compound, space group, case, method, remark, result, experiment
PbSi₅, "Fmm2, orthorhombic", "-3% uniaxial strain along [100], other dimensions held", SevenNet-0 (machine-learned potential), -, strain energy per atom 7.451 meV atom⁻¹; uniaxial stress (tension positive) -3.134 GPa, -
TlAgPuCl6, P-31c, -, r²SCAN+U, -, closest Pu–Cl contact distance 2.62 Å; closest Ag–Cl contact distance 2.75 Å; closest Tl–Cl contact distance 3.18 Å, -
Tb₆IrBr₁₀, "P1̄, triclinic", -, r²SCAN+rVV10, 4f levels left out; 4f moments left out, bandgap pressure coefficient α_P -51.4 meV/GPa; computed change in band gap per unit volumetric strain 1.11 eV; computed change in the smallest direct energy gap per unit volumetric strain 0.76 eV; d ln M/d ln V 0.25; incompressibility K 21.6 GPa, -
Ba2IrO4, I41/acd, -, DFT-r2SCAN, -, T_ord (mean field) 312 K; Curie-Weiss temperature θ_CW 312 K, -
SrYCuSe2S, Cmcm, electrons, r²SCAN with spin–orbit coupling, -, maximum power factor divided by relaxation time at 300 K 3.6 ×10¹⁰ W/(m K² s); maximum power factor divided by relaxation time at 600 K 10 ×10¹⁰ W/(m K² s); maximum power factor divided by relaxation time at 900 K 18 ×10¹⁰ W/(m K² s), -
HfP₂ (hafnium diphosphide), "P4/nmm, tetragonal", -, DFT-r2SCAN, -, Hf 5d projected DOS at the Fermi level (states/eV per Hf atom) 0.27; P 3p projected DOS at the Fermi level (states/eV per P atom) 0.29, -
C14 Laves phase Li₂Ca, -, -, DFT-r2SCAN, -, perceptual lightness L* 96; CIELAB a* 0.00; yellowness (b*) 3; C* value in CIELAB color space 3, -
CsPr(CO3)2, P-1, -, DFT-r2SCAN, -, root-mean-square displacement of Cs along one axis at 0 K 0.047 Å; root-mean-square displacement of Pr along one axis at 0 K 0.034 Å; root-mean-square displacement of C along one axis at 0 K 0.054 Å; root-mean-square displacement of O along one axis at 0 K 0.067 Å, -
ThTe2I2, C2/m, "(11-2) surface, ending in TeI over Th, from the bulk band edges", DFT-HSE06, -, surface electron affinity 4.3 eV, -
Cs₂SrZnBr₆, "Fm3̄m, cubic", -, DFT-PBEsol, -, volume per atom 34 Å3/atom, -
Ti₆ZnBi, "P6̄m2, hexagonal", -, DFT-r2SCAN, -, Ti 3d projected DOS at the Fermi level (states/eV per Ti atom) 0.65; Zn 3d projected DOS at the Fermi level (states/eV per Zn atom) 0.010; Bi 6s projected DOS at the Fermi level (states/eV per Bi atom) 0.006; Bi 6p projected DOS at the Fermi level (states/eV per Bi atom) 0.13, -
BaMg₆Al₂, "P4/mmm, tetragonal", -, DFT-r2SCAN, -, ε_2 at 3 eV excluding the intraband (Drude) term 9.4; ε_2 at 5 eV excluding the intraband (Drude) term 1.6, -
Ba₂CaMg₂As₂F₄, "I4/mmm, tetragonal", (105) surface plane, DFT-r2SCAN, -, surface energy σ 0.5 J/m2, -
M-carbon (C), C2/m, "neutral Li interstitial, 32-atom cell, from the pure elements", AM05, doubtful: it includes the strain energy of another functional's geometry, defect formation energy 4.8 eV, -
LuTaO₄ (lutetium tantalate), "C2/m, monoclinic", -, DFT-PBEsol, -, low-frequency dielectric constant 19, "LuTaO4 (M'-type fergusonite, P2/a, P2/c): static permittivity = 16.2 (ceramic, 300 K, infrared reflectivity fit)"
Li₄AgCu₃F₁₂, "Im3̄, cubic", -, r²SCAN+U, -, ε_2 at 0.5 eV excluding the intraband (Drude) term 1.2; ε_2 at 0.75 eV excluding the intraband (Drude) term 0.01; ε_2 at 1 eV excluding the intraband (Drude) term 0.00; ε_2 at 1.25 eV excluding the intraband (Drude) term 0.30; ε_2 at 1.5 eV excluding the intraband (Drude) term 1.2; ε_2 at 2 eV excluding the intraband (Drude) term 0.28, -
Ba₂CaAu₄Sn₃, "P4̄m2, tetragonal", Sn-119 Mossbauer data, DFT-r2SCAN, -, average isomer shift relative to CaSnO₃ or SnO₂ 1.92 mm/s, -
C6H16Cl4N2Pb, P21/c, -, r²SCAN+rVV10, -, average Bader charge of N -1.15 e; average Bader charge of H 0.23 e; average Bader charge of Pb 1.32 e; average Bader charge of C 0.04 e; average Bader charge of Cl -0.72 e, -
Na₃La₂(BO₃)₃, "Amm2, orthorhombic", -, DFT-r2SCAN, signs depend on the cell's orientation, lattice-mediated part of the Pockels coefficient r33 -1.73 pm/V; lattice-mediated part of the Pockels coefficient r51 1.18 pm/V; lattice-mediated part of the Pockels coefficient r13 0.89 pm/V; lattice-mediated part of the Pockels coefficient r23 0.94 pm/V; lattice-mediated part of the Pockels coefficient r42 0.08 pm/V, -
LaPtGe3, I4mm, -1.5% uniaxial strain along [001], WC, -, electronic DOS in a window of about ±0.2 eV centered on the Fermi energy 0.290 states/eV per atom, -
ordered GaTe₀.₃₇₅Se₀.₅S₀.₁₂₅, "P1, triclinic", "substitutional As on the Se site (AsSe) (site 3 of 4), 1 in 8", rVV10, "doubtful: the moment doesn't fit the electron count, so bands are partly filled on this k-mesh", total spin magnetic moment of the cell 0.526 μB; max. atomic spin moment m_s 0.036 μB, -
non-crystalline SiAlTiOx (Si:Al:Ti = 65:18:17), -, -, r²SCAN+rVV10, a learned potential made the glass, mass density (ρ) 2.563 g cm⁻³; modulus of elasticity 76.319 GPa; average cation coordination 4.153; mean bond distance 1.686 Å; energy of formation ΔE_f -3.040 eV atom⁻¹, -
SrCaPd₂Ga, "P2, monoclinic", 2 + 2 superlattice, GAM, doubtful: it includes the strain energy of another functional's geometry, ΔH_f -0.5 eV atom⁻¹, -
Ta₂PtAl₃, "P6₃/mmc, hexagonal", -, revTPSS, -, R(589 nm) 49.08 %; real part of the complex refractive index at 589 nm 3.536; imaginary part of the refractive index at 589 nm 2.683; real part of the complex refractive index at 193 nm 2.079; imaginary part of the refractive index at 193 nm 2.417, -